{"compound": "LiAlGe", "space_group": "F-43m", "method": "PET-OMAD-S (machine-learned potential)", "mean linear thermal expansion coefficient at 300 K [10⁻⁶/K]": 13.05, "mean Grüneisen parameter at 300 K": 1.108, "heat capacity at constant pressure at 300 K [J/(mol K)]": 66.87, "entropy at 298.15 K [J/(mol K)]": 75.90}
{"compound": "wurtzite BeO", "method": "PET-OMAD-S (machine-learned potential)", "mean linear thermal expansion coefficient at 300 K [10⁻⁶/K]": 5.059, "mean Grüneisen parameter at 300 K": 1.001, "heat capacity at constant pressure at 300 K [J/(mol K)]": 26.46, "entropy at 298.15 K [J/(mol K)]": 14.844, "experimental value": "linear thermal expansion coefficient 9 10⁻⁶/K (mean value), Grüneisen parameter 1.27, heat capacity 26.26 J/(mol K), standard entropy 3.37 cal/(mol K) (bromellite, 298 K)"}
{"compound": "CsCl-type CsBr", "space_group": "Pm-3m", "method": "DFT-PBEsol", "mean linear thermal expansion coefficient at 300 K [10⁻⁶/K]": 49.94, "mean Grüneisen parameter at 300 K": 2.220, "heat capacity at constant pressure at 300 K [J/(mol K)]": 54.46, "entropy at 298.15 K [J/(mol K)]": 114.20, "experimental value": "linear thermal expansion coefficient 47.9 10⁻⁶/K (293 to 323 K), Grüneisen parameter 1.93 (298.15 K, thermodynamic), heat capacity 51.8 J/(mol K) (298 K), standard entropy 117 J/(mol K) (cubic)"}
{"compound": "calcium tin telluride CaSn3Te4", "space_group": "Pm-3m", "method": "PET-OMAD-S (machine-learned potential)", "mean linear thermal expansion coefficient at 300 K [10⁻⁶/K]": 20.52, "mean Grüneisen parameter at 300 K": 1.906, "heat capacity at constant pressure at 300 K [J/(mol K)]": 202.88, "entropy at 298.15 K [J/(mol K)]": 386.64}
{"compound": "c-TiS2", "method": "PET-OMAD-S (machine-learned potential)", "mean linear thermal expansion coefficient at 300 K [10⁻⁶/K]": 18.11, "mean Grüneisen parameter at 300 K": 1.329, "heat capacity at constant pressure at 300 K [J/(mol K)]": 68.64, "entropy at 298.15 K [J/(mol K)]": 79.65, "experimental value": "TiS2 (A (low-temperature solid), P-3m1): heat capacity 67.91 J/(mol K) (298 K); TiS2 (C6 (CdI2 type), P-3m1): linear thermal expansion coefficient 19.4 10⁻⁶/K (along c, 298 K, near-stoichiometric, slightly Ti-rich); TiS2 (α, P-3m1): standard entropy 18.73 cal/(mol K) (298 K)"}
{"compound": "magnesium silver platinum antimonide Mg4AgPt3Sb4", "space_group": "P-43m", "method": "DFT (r2SCAN)", "mean linear thermal expansion coefficient at 300 K [10⁻⁶/K]": 12.52, "mean Grüneisen parameter at 300 K": 1.822, "heat capacity at constant pressure at 300 K [J/(mol K)]": 293.0, "entropy at 298.15 K [J/(mol K)]": 438.7}
{"compound": "Ta2AsP3", "space_group": "P1", "method": "DFT-PBEsol", "mean linear thermal expansion coefficient at 300 K [10⁻⁶/K]": 5.529, "mean Grüneisen parameter at 300 K": 1.223, "heat capacity at constant pressure at 300 K [J/(mol K)]": 132.66, "entropy at 298.15 K [J/(mol K)]": 147.24}
{"compound": "SrZnAsF", "space_group": "P4/nmm", "method": "DFT-PBEsol", "mean linear thermal expansion coefficient at 300 K [10⁻⁶/K]": 16.64, "mean Grüneisen parameter at 300 K": 1.408, "heat capacity at constant pressure at 300 K [J/(mol K)]": 96.00, "entropy at 298.15 K [J/(mol K)]": 136.60}
{"compound": "intermetallic ScTiAl6", "space_group": "Fm-3m", "method": "DFT-PBEsol", "mean linear thermal expansion coefficient at 300 K [10⁻⁶/K]": 12.12, "mean Grüneisen parameter at 300 K": 1.601, "heat capacity at constant pressure at 300 K [J/(mol K)]": 181.68, "entropy at 298.15 K [J/(mol K)]": 184.24}
{"compound": "xenotime-type LuPO4", "method": "DFT-PBEsol", "mean linear thermal expansion coefficient at 300 K [10⁻⁶/K]": 4.536, "thermal expansion coefficient across the c axis at 300 K [10⁻⁶/K]": 4.167, "thermal expansion coefficient along the c axis at 300 K [10⁻⁶/K]": 5.274, "mean Grüneisen parameter at 300 K": 0.860, "heat capacity at constant pressure at 300 K [J/(mol K)]": 100.98, "entropy at 298.15 K [J/(mol K)]": 99.42, "experimental value": "linear thermal expansion coefficient 6.2 10⁻⁶/K (zircon, 293 to 1273 K, dilatometer), linear thermal expansion coefficient 6 10⁻⁶/K (in the basal plane, 298 to 1273 K, high-temperature powder XRD), linear thermal expansion coefficient 7.25 10⁻⁶/K (zircon, along c, 298 to 1273 K, high-temperature XRD), heat capacity 99.72 J/(mol K) (298.15 K, fit to adiabatic and drop calorimetry), standard entropy 99.72 J/(mol K) (298.15 K, adiabatic calorimetry)"}
{"compound": "Rh", "space_group": "Fm-3m", "method": "DFT-PBEsol", "mean linear thermal expansion coefficient at 300 K [10⁻⁶/K]": 7.665, "mean Grüneisen parameter at 300 K": 2.285, "heat capacity at constant pressure at 300 K [J/(mol K)]": 24.69, "entropy at 298.15 K [J/(mol K)]": 30.84, "experimental value": "linear thermal expansion coefficient 8.4 10⁻⁶/K (fcc), Grüneisen parameter 2.29 (298 K), heat capacity 25 J/(mol K) (298.15 K, evaluated compilation), standard entropy 31.8 J/(mol K) (fcc, 298 K)"}
{"compound": "Pt4Se3S", "space_group": "I-42m", "method": "DFT-PBEsol", "mean linear thermal expansion coefficient at 300 K [10⁻⁶/K]": 2.692, "mean Grüneisen parameter at 300 K": 0.502, "heat capacity at constant pressure at 300 K [J/(mol K)]": 183.76, "entropy at 298.15 K [J/(mol K)]": 269.20}
{"compound": "Y2AgAu", "space_group": "Fm-3m", "method": "PET-OMAD-S (machine-learned potential)", "mean linear thermal expansion coefficient at 300 K [10⁻⁶/K]": 15.61, "mean Grüneisen parameter at 300 K": 2.067, "heat capacity at constant pressure at 300 K [J/(mol K)]": 100.64, "entropy at 298.15 K [J/(mol K)]": 191.96}
{"compound": "intermetallic RuAl", "space_group": "R-3m", "method": "DFT-PBEsol", "mean linear thermal expansion coefficient at 300 K [10⁻⁶/K]": 7.862, "mean Grüneisen parameter at 300 K": 1.828, "heat capacity at constant pressure at 300 K [J/(mol K)]": 45.88, "entropy at 298.15 K [J/(mol K)]": 51.36}
{"compound": "indium gallium aluminum antimonide In2Ga2AlSb5", "space_group": "I-4m2", "method": "DFT (r2SCAN)", "mean linear thermal expansion coefficient at 300 K [10⁻⁶/K]": 5.282, "mean Grüneisen parameter at 300 K": 0.625, "heat capacity at constant pressure at 300 K [J/(mol K)]": 238.0, "entropy at 298.15 K [J/(mol K)]": 398.2}
{"compound": "scandium nickel platinum antimonide Sc2NiPtSb2", "space_group": "P-4m2", "method": "PET-OMAD-S (machine-learned potential)", "mean linear thermal expansion coefficient at 300 K [10⁻⁶/K]": 9.569, "mean Grüneisen parameter at 300 K": 1.604, "heat capacity at constant pressure at 300 K [J/(mol K)]": 142.86, "entropy at 298.15 K [J/(mol K)]": 197.40}